First-principles data

triclinic C₈H₆F₃NO (P-1, #2)
functional: r2SCAN+rVV10
electron band mass: 2.40 m₀

trigonal Cu₂GeS₄Sr (P3₂21, #154), chromium atom occupying a copper lattice site (Cr_Cu), in the growth limit that most favours this defect
functional: r2SCAN with HSE06 band edges
ΔE_f(q = +2) with the Fermi energy at the VBM: 0.95 eV
ΔE_f(q = +1) with the Fermi energy at the VBM: 0.58 eV
ΔE_f(q = 0) with the Fermi energy at the VBM: 1.61 eV
ΔE_f(q = -2) with the Fermi energy at the VBM: 6.59 eV
ΔE_f(q = -3) with the Fermi energy at the VBM: 8.82 eV

Sc3Al5O12 (Ia-3d)
functional: DFT-r2SCAN
rms vibrational amplitude of scandium along a single axis at T = 298 K: 0.069 Å
rms vibrational amplitude of aluminum along a single axis at T = 298 K: 0.058 Å
rms vibrational amplitude of oxygen along a single axis at T = 298 K: 0.069 Å

FrZnSbTe3 (Cmcm), 121Sb Mössbauer spectrum
functional: r2SCAN+rVV10
Sb IS vs. InSb: -6.55 mm/s
electric quadrupole interaction parameter eQV_zz for antimony: -1.09 mm/s
principal component of the electric field gradient at the antimony site: 2.49 ×10²¹ V/m²
EFG asymmetry parameter η at the Sb site: 0.11

P4/mmm Sr2Nb5O9(001) on P6/mmm ZrB2(10-11)
functional: r2SCAN+rVV10
work of separation: 2.02 J m⁻²
closest atomic contact across the interface: 2.23 Å
contact potential difference V_CPD: -1.25 eV

alpha-Li₂O
functional: DFT-r2SCAN
C11: 219 GPa
C12: 21.3 GPa
C44: 63.7 GPa
measured: C11 202 GPa (300 K, inelastic neutron scattering), C12 21.5 GPa (300 K, inelastic neutron scattering), C44 59 GPa (300 K, inelastic neutron scattering)

triclinic Fe₄O₉Ti₂ (P1, #1)
functional: r2SCAN+U
hull distance: 35 meV per atom
calculated density: 4.92 g cm⁻³

tetragonal Cd₄MnS₄Se (I-4, #82), (100) facet, t_film = 13.8 Å
functional: DFT-r2SCAN
magnetization M: 0.5 Bohr magnetons per atom

orthorhombic Co₂InPr (Pmma, #51), (001) facet, top layer In, then Pr
functional: DFT-r2SCAN
out-of-plane displacement of outer indium atoms (positive away from the slab centre): -0.06 Å

monoclinic AuCuS₄ (P2₁/m, #11)
functional: DFT-r2SCAN
avg. Bader vol. (Cu): 13.6 Å³
avg. Bader vol. (Au): 20.5 Å³
avg. Bader vol. (S): 20.8 Å³

Cs2ZrAs2 (Ibam)
functional: r2SCAN+rVV10 shifted to the HSE06 gap
long-wavelength index of refraction: 2.59
high-frequency dielectric constant: 6.70
RI at 589 nm: 2.46
long-wavelength refractive-index anisotropy: 0.744
birefringence value (Δn) at λ = 589 nm: 0.829
E_onset (direct absorption, α = 1/μm): 1.16 eV

Sr3Pt3Zn2 (Cmcm)
functional: DFT-r2SCAN
dip position in the reflection spectrum: 400 nm
reflectance at the local minimum of the reflection spectrum: 42 %

tetragonal NiPtScZn (I-4m2, #119)
functional: PBEsol+DMFT
maximum long-time d-shell magnetic moment in the paramagnetic phase: 0.048 μ_B
largest equal-time local magnetic moment of any d shell: 0.978 μ_B
quasiparticle mass enhancement: 1.094

tetragonal Ca₂NbPt₃Si₄ (P-4m2, #115)
functional: DFT-r2SCAN
absorptive part ε_2 of the interband dielectric function averaged from 800 to 2500 nm: 32

Cu(001) on TiO2(101) (rutile structure)
functional: r2SCAN+rVV10
remark: this method failed a lab check: a work of adhesion's change between two substrates
work of separation: 1.12 J m⁻²
work of adhesion (capped at twice the metal surface energy): 1.12 J m⁻²
equilibrium wetting angle θ_eq: 116 deg

KNa2CuO2 (I4mm)
functional: DFT-r2SCAN
remark: signs depend on the cell's orientation
electro-optic coefficient r33: -1.37 pm/V
electro-optic coefficient r51: 0.34 pm/V
electro-optic coefficient r13: -0.16 pm/V

monoclinic Cu₁₆La₇LuO₃₂ (C2, #5)
functional: DFT-HSE06
remark: the magnetic order is undecided
maximum local magnetic moment: 0.71 μ_B
saturation magnetization: 0.00 T
energy of the lowest non-ferromagnetic order relative to the ferromagnetic state: -1 meV per magnetic atom

monoclinic Ag₂AuLa₈ (C2/m, #12)
functional: DFT-r2SCAN
interband ε_2 at 3 eV: 7.6
interband ε_2 at 5 eV: 4.1

trigonal Ag₃Mg₂O₆Sb (P3₁12, #151)
functional: r2SCAN shifted to the HSE06 gap
calculated absorption onset relative to the band gap: 1.45 eV
E_onset (direct absorption, α = 10/μm): 4.40 eV
589 nm absorption coefficient due to k-conserving transitions: 0.00 per μm
theoretical maximum power conversion efficiency of a 0.5 μm thick solar cell from direct absorption: 1.5 %

cubic CuGa₂ (Fm-3m, #225)
functional: DFT-r2SCAN
electron occupation of the 3d subshell per copper atom: 9.6
normalized first moment of the occupied Cu 3d projected density of states about E_F: -4.03 eV
electron occupation of the 4s subshell per gallium atom: 1.2
normalized first moment of the occupied Ga 4s projected density of states about E_F: -6.47 eV
electron occupation of the 4p subshell per gallium atom: 2.2
normalized first moment of the occupied Ga 4p projected density of states about E_F: -3.84 eV

ZrMoSe3Te (P3m1), +1.5% shear strain between [1-100] and [0001]
functional: DFT (LDA)
density of states within about 0.2 eV of the Fermi energy: 0.352 states/eV per atom

orthorhombic Hg₂MgSSe₂ (Cmc2₁, #36)
functional: HSE06+SOC
undoped thermopower at 900 K with ∇T along a: -557 uV/K
thermopower S (undoped, b direction, 900 K): -538 uV/K
Seebeck coefficient S_c of the undoped material at 900 K: -563 uV/K

Mg5Se3Te2 (Imm2)
functional: DFT-HSE06
calculated band-gap energy: 2.7 eV

tetragonal Cs₂O₉V₄ (I-42d, #122)
functional: r2SCAN+U
magnetization M: 0.0 Bohr magnetons per atom